Simulation summary

With GGA-PBEsol, we obtain for cubic ruthenium diselenide (RuSe2) a lowest zone-centre optic mode frequency (negative when imaginary) of 135.0 1/cm, a linear CTE α_avg (300 K) of 6.932 ×10⁻⁶ K⁻¹, a Grüneisen γ(300 K) of 1.532, a Cp(300 K) of 69.12 J/(mol K) and an entropy (298.15 K) of 80.37 J/(mol K). Experiment gives it a linear thermal expansion coefficient of 8.87 10⁻⁶/K (powder, 298 K, X-ray diffraction), a heat capacity of 69.87 J/(mol K) (298.15 K, adiabatic calorimetry) and a standard entropy of 80.61 J/(mol K) (powder, 298.15 K, adiabatic calorimetry).
Calculations on B6O [R-3m] with r2SCAN, quasi-harmonic to first order, at constant pressure, with the electrons' part, if any yield a heat capacity at constant pressure at room temperature (r2SCAN) of 72.1 J/(mol K). When B0.857143O0.142857 (alloy, R-3m) is measured, the heat capacity is 10.24 J/(mol K) (298.15 K, calorimetric data of Tsagareishvili et al.).
With PBEsol, harmonic, at constant volume, we obtain for InBaLiSb2 [I-4m2, #119] (element: Ba) a constant-volume heat capacity at 298 K (PBEsol, harmonic approximation) of 119.5 J/(mol K).
With GGA-PBEsol, we obtain for hexagonal close-packed lutetium (Lu) an entropy (298.15 K) of 50.06 J/(mol K). In the lab, Lu (P63/mmc) shows a standard entropy of 50.95 J/(mol K) (298 K).